DFT results

Calculations on Ca$_3$YSn$_{12}$ [P4/mmm] with r²SCAN yield a V$_{zz}$ at the Y nucleus of -1.03 ×10²¹ V/m² and an asymmetry parameter η of the Y EFG tensor of 0.00. Calculations on Sn$_2$HgBi$_2$ [P4/mbm] with vdW-DF-cx yield a V/N of 30.0 A^3/atom. With r²SCAN, we obtain for silicon(IV) oxide (SiO$_2$) [I$\bar{4}$3m] a V/N of 18.8 A^3/atom. In the lab, SiO2 (P3221) shows a volume of 12.58 Å³/atom (298 K, diffraction). With r²SCAN, we obtain for KLaP2S6 [P21/c] (at 600 K) a lattice thermal conductivity of 0.65 W/(m·K), a lattice contribution to thermal conductivity in the isotopically pure limit of 0.65 W/(m·K), a κ$_L$ at 100 nm grain size of 0.58 W/(m·K), a thermal diffusivity α (lattice only) of 0.41 mm²/s, a C$_V$ per unit volume of 1.60 MJ/(m³ K) and a heat-capacity-weighted phonon–phonon linewidth in per cent of frequency of 5.6. Calculations on an a-Zn$_{0.9}$Hf$_{0.1}$O$_{0.67}$N$_{0.29}$/GaN stack with dielectric-dependent PBE0 (remark: a learned potential made the glass) yield a computed band gap of the dielectric of 2.448 eV. Calculations on Sc4CSe2 [Cmmm] with r²SCAN yield a mean Bader effective charge Q$_B$ of Sc of 1.47 e, a mean Bader effective charge Q$_B$ of C of -2.42 e and a mean Bader effective charge Q$_B$ of Se of -1.73 e. Calculations on MgHg$_3$Se$_3$Te [P3m1] with PBEsol yield a ρ of 6.928 g/cm³, a mean nearest-neighbour distance of 2.652 angstrom, a lattice parameter along the a axis of 4.389 angstrom, a lattice parameter c of 14.23 angstrom and an average distance from the Hg site to its 4 nearest neighbors of 2.708 angstrom. Calculations on Hf$_3$TiBi$_2$As$_2$ [P3m1] with HSEsol yield a computed E$_{gap}$ of 0.00 eV. Calculations on free carriers (electrons) in Mg$_3$Hg$_2$Se$_5$ [I$\bar{4}$m2] with HSE06 with spin–orbit coupling yield a maximum S²σ/τ at room temperature of 1.6 ×10¹⁰ W/(m K² s), a maximum S²σ/τ at 600 K of 4.1 ×10¹⁰ W/(m K² s) and a maximum S²σ/τ at 900 K of 6.9 ×10¹⁰ W/(m K² s). With r²SCAN, we obtain for LaPtAl [P$\bar{6}$2m] an ε′(633 nm) of 0.63 and an imaginary part of the dielectric function at 633 nm of 16. Calculations on Ti$_4$NiC$_2$ [Cmcm] with r²SCAN yield a (ρλ)_max (worst transport axis) of 58.0 ×10⁻¹⁶ Ω m². Calculations on Ti$_3$WZn$_2$ [P4/mmm] (in the unit cell of Ti$_3$WAl$_2$) with r²SCAN yield a mean nearest-neighbour distance of 2.744 angstrom and an average distance from the Zn site to its 14 nearest neighbors of 2.951 angstrom. Calculations on amorphous Si91Y9 oxynitride with 17% N with r2SCAN+rVV10 (remark: a learned potential made the glass) yield a mass density of 2.64 g/cm³. Calculations on LuCu$_4$In [F$\bar{4}$3m] with HISS yield a lowest ω$_{opt}$(Γ) (< 0 if imaginary) of 110.8 1/cm. With r²SCAN, we obtain for Sr$_2$La$_4$Mg$_2$RuO$_{12}$ [I4/mmm] a shear modulus of 84.2 GPa, an E of 212 GPa, a Poisson ratio (ν) of 0.26, a ρ of 6.25 g/cm³, a bulk modulus of elasticity of 145 GPa and a universal anisotropic index of 0.20. With rVV10, we obtain for Al$_5$NAs$_2$Sb$_2$ [R3m] a density of states within about 0.2 eV of the Fermi energy of 0.115 states/eV per atom.